Simulation summary

At the DFT (r2SCAN) level, NiPd4Se8 (R-3m) shows a nearest neighbours (Pd–Se) of 2.50 Å and a nearest neighbours (Ni–Se) of 2.52 Å.
At the DFT (r2SCAN) level, Sc3Se2 (Pnma) shows an electrons per atom (filled shells, Sc 3d) of 2.1, a band centre from the Fermi level (filled shells, Sc 3d) of -1.97 eV, an electrons per atom (filled shells, Se 4p) of 4.6 and a band centre from the Fermi level (filled shells, Se 4p) of -5.12 eV.
According to PBEsol + SOC, SrAu2 (Imma) has a plasma energy of 4.5 eV, a root mean square Fermi speed of 0.76 ×10⁶ m/s, a coupling weighted logarithmic mean phonon energy of 7.6 meV, a coupling weighted root mean square phonon energy of 9.4 meV, a lambda times mean square phonon energy of 21 meV² and a phonon energy below which half of lambda lies of 6.7 meV.
According to DFT (r2SCAN), Mg2ScCr3Se8 (R-3m) (at 300 K) has a median free path (heat carriers) of 140 nm, a median speed (heat carriers) of 2.4 km/s and a median lifetime (heat carriers) of 45 ps.
At the dielectric-dependent PBE0 level, amorphous B0.7Ga0.3O1.29N0.14 on GaAs (remark: a learned potential made the glass; this method failed its lab check) shows a calculated insulator gap of 7.156 eV.
According to DFT (r2SCAN), the Li4Ba (0001) surface (P63/mmc) (Li-terminated, with 3 Li beneath) has a work function of 2.94 eV.
At the DFT (r2SCAN) level, Ca2NBr (R-3m) shows a static dielectric constant of 12.5.
At the DFT (r2SCAN) level, Pd7Pt5 (Cm) shows a sizes of spin moments (with spin-orbit coupling, Pd) of 0.00 μB, a sizes of spin moments (with spin-orbit coupling, Pt) of 0.00 μB and a net spin moment (with spin-orbit coupling) of 0.00 μB per formula unit.
According to DFT (r2SCAN), AgCrZrSe4 (Imma) has an electrons per atom (filled shells, Ag 4d) of 9.8, a band centre from the valence band top (filled shells, Ag 4d) of -3.67 eV, an electrons per atom (filled shells, Cr 3d) of 4.7, a band centre from the valence band top (filled shells, Cr 3d) of -2.33 eV, an electrons per atom (filled shells, Zr 4d) of 2.6 and an electrons per atom (filled shells, Se 4p) of 4.7.
At the hybrid DFT (HSE06) level, an As self-interstitial in GeAs2O4 (P21/c) (remark: further charges may be stable) shows a transition level above valence band (+3/+2) of 0.66 eV, a transition level below conduction band (+3/+2) of 3.32 eV, a transition level above valence band (+2/+1) of 1.24 eV, a transition level below conduction band (+2/+1) of 2.74 eV, a transition level above valence band (+1/0) of 1.56 eV and a transition level below conduction band (+1/0) of 2.42 eV.
At the r²SCAN+rVV10 level, K3As (P63/mmc) shows a volume of 36.4 Å³/atom. As measured, it has a volume of 36.99 Å³/atom (diffraction).
According to DFT (r2SCAN), Nb3Au2 (I4/mmm) (at 600 K) has a cubic forces at classical thermal displacements percent of harmonic of 19, a four phonon percent of heat carrying phonons scattering of 12 and a tunnelling percent of conductivity of 4.
According to DFT (r2SCAN), MgNb2Rh2 (P4/mbm) has a mean interband ε2 from 800 to 2500 nm of 40.
According to DFT (r2SCAN), BaB2GeO6 (R-3) (remark: doubtful: two programs disagree under PBEsol) has a mean electron effective mass of 1.18 m_e.
At the hybrid DFT (HSE06) level, stannite CuZn2GaSe4 shows a calculated least direct gap of 1.85 eV.
According to DFT (r2SCAN), La8RuIn2 (C2/m) has an electrons per atom (filled shells, La 5d) of 2.2, a band centre from the Fermi level (filled shells, La 5d) of -1.33 eV, an electrons per atom (filled shells, La 4f) of 0.1, a band centre from the Fermi level (filled shells, La 4f) of -1.09 eV, an electrons per atom (filled shells, Ru 4d) of 7.3 and a band centre from the Fermi level (filled shells, Ru 4d) of -2.19 eV.